Calculated properties

compound; space group; case; lab value; theory; remark; result
Ga₂TeSe₄; I4/m; -; -; r2SCAN+rVV10 shifted to the HSE06 gap; -; "static index of refraction (electronic only) 3.05; electronic contribution to the dielectric constant 9.32; real refractive index (589 nm) 3.54; Δn(λ → ∞) 0.588; 589 nm birefringence 0.983; threshold energy for direct absorption of 1 per micrometer 2.53 eV"
MgNiMoO(PO₄)₂; Pnma; -; -; HSE06 hybrid DFT; -; theoretical band gap 2.07 eV
amorphous (In₂O₃)₀.₂₀₅(SnO₂)₀.₄₁(ZnO)₀.₃₈₆; -; -; -; r2SCAN+rVV10; "a learned potential made the glass; this method failed its lab check; its conductivities tend to be low"; "κ at 300 K in the Allen-Feldman model 0.791 W/(m·K); thermal diffusivity at 300 K 0.307 mm²/s"
ordered Hg₀.₅Zn₀.₅Te; P4̄m2; -; -; phonons at Γ and the response to a field (r2SCAN); -; "static dielectric constant εs (AMSET input) 16.8; effective energy of the polar optical phonons 12 meV"
Ba₃Mg₂Cu₂P₄; P3̄m1; -; -; MACE-MPA-0 (machine-learned potential); -; lowest optical phonon frequency at Γ (imaginary shown as negative) 52.23 1/cm
CaMgGeSiN₄; P1; superlattice with 2/2 periodicity; -; optPBE-vdW; -; mh* (harmonic average over directions) 1.499 m0
Rb₃Ce₂BiTe₆; C2/m; -; -; r2SCAN+rVV10 shifted to the HSE06 gap; -; "static index of refraction (electronic only) 2.34; electronic contribution to the dielectric constant 5.49; real refractive index (589 nm) 2.47; Δn(λ → ∞) 0.147; 589 nm birefringence 0.185; Abbe number (νd) 15"
CeVBr6; C2/m; -; -; r2SCAN+U+rVV10; -; me* 13.00 m0
WSe2; P63mc; -; "WSe2 (P63/mmc): refractive index 4.5; WSe2 (layered, uniaxial, P63/mmc): size of the birefringence 1.34 (at 1550 nm, optically negative, spectroscopic ellipsometry)"; r2SCAN+rVV10 shifted to the HSE06 gap; -; "static index of refraction (electronic only) 3.43; electronic contribution to the dielectric constant 11.7; real refractive index (589 nm) 4.18; Δn(λ → ∞) 0.683; 589 nm birefringence 1.420; threshold energy for direct absorption of 1 per micrometer 1.98 eV"
Li5AlS4; P21/m; electrons; -; HSE06 + spin-orbit coupling; -; "thermoelectric power (TEP) at 600 K with doping of 1e+18 per cubic centimetre -567 μV/K; thermoelectric power (TEP) at 600 K with doping of 1e+19 per cubic centimetre -372 μV/K; thermoelectric power (TEP) at 600 K with doping of 1e+20 per cubic centimetre -200 μV/K; thermoelectric power (TEP) at 600 K with doping of 1e+21 per cubic centimetre -71 μV/K"
Mg₈Ga₃Sn₂; Cmmm; -; -; r2SCAN meta-GGA; -; density of states at the Fermi level with spin-orbit coupling 0.26 per eV per atom
Ba2CuHgO4; P4/mmm; (111) surface; -; r2SCAN meta-GGA; -; surface energy per unit area 0.73 J/m²
C₁₃H₁₂Cl₂N₄OPb; P1̄; -; -; r2SCAN+rVV10; -; "K/μ 2.54; compressional wave velocity 3.51 km s⁻¹; transverse sound velocity 1.78 km s⁻¹; mean sound velocity vm 2.00 km s⁻¹; Debye temperature TD 269 K; glass limit of κ_lat 0.81 W/(m·K)"
NbNi₃/Si(001) Schottky contact; -; -; -; r2SCAN with HSE06 band edges; this method failed its lab check; "electron barrier height 0.50 eV; hole barrier height 0.61 eV"
PtNb2S6; C2/m; sheet, 1 layer; -; rev-vdW-DF2; -; cleavage energy 0.38 J/m²
CuCdAlS₃; Cm; -; -; HSE06 hybrid DFT; -; theoretical band gap 1.96 eV